First-principles data

| Crystal | Symmetry | Case | measured | Method | Remark | Result |
|---|---|---|---|---|---|---|
| rhombohedral double perovskite Ba₂BiSbO₆ | - | +1% biaxial strain in the (0001) plane | unstrained Ba2BiSbO6 (R-3): a = 6.057, c = 14.781 Å (diffraction) | HSE06 hybrid DFT | - | cell parameter a 6.128 Å; unit-cell parameter c 14.57 Å; ρ 7.372 g/cm³; nearest-neighbor distance averaged over all atoms 2.191 Å; perpendicular strain ε⊥ along the (0001) normal -0.915 % |
| Zr2AuAl2 | C2/m | Cd substituting for Au, 1 in 6 | - | r2SCAN meta-GGA | - | cell parameter a 10.34 Å; unit-cell parameter b 4.211 Å; unit-cell parameter c 9.904 Å; ⟨dNN⟩ (dopant site, 4-fold coordination) 2.629 Å; per-atom volume change ΔV/V0 0.564 % |
| MnFePtNi | P4mm | - | - | r2SCAN meta-GGA | not the ground state | cell parameter a 3.055 Å; unit-cell parameter c 5.752 Å; ρ 11.28 g/cm³; nearest-neighbor distance averaged over all atoms 2.551 Å |
| SrTiN₂ | - | (100) thin film, about 10 Å thick | - | DFT (PBEsol) | - | cell parameter a 3.855 Å; unit-cell parameter b 7.646 Å; nearest-neighbor distance averaged over all atoms 2.041 Å; vertical distance between the top and bottom atoms 7.817 Å |
| NaIn(TeO₃)₂ | Pbca, no. 61 | - | a = 8.265, b = 13.568, c = 10.673 Å (298 K, diffraction, on the paper's own axes) | PBE+D3 | - | cell parameter a 8.192 Å; unit-cell parameter b 13.693 Å; unit-cell parameter c 10.760 Å |
| Ni₃Ag | Pmm2, no. 25 | - | - | DFT (PBEsol) | - | cell parameter a 2.575 Å; unit-cell parameter b 4.153 Å; unit-cell parameter c 4.503 Å; ρ 9.789 g/cm³; nearest-neighbor distance averaged over all atoms 2.480 Å; mean nearest-neighbour (NN) distance of nickel for a coordination number of 12 2.568 Å |
| TiSn3Se8 | - | sheet | - | HSE06 hybrid DFT | - | cell parameter a 3.758 Å; unit-cell parameter b 13.12 Å; nearest-neighbor distance averaged over all atoms 2.646 Å; vertical distance between the top and bottom atoms 3.161 Å; shortest Ti–X distance (X in the first shell) 2.589 Å; d_max from Ti to its first coordination shell 2.599 Å |
| Hf2ZrRh | P4/mmm | - | - | r2SCAN meta-GGA | - | cell parameter a 3.276 Å; unit-cell parameter c 7.360 Å; ρ 11.58 g/cm³; nearest-neighbor distance averaged over all atoms 2.890 Å |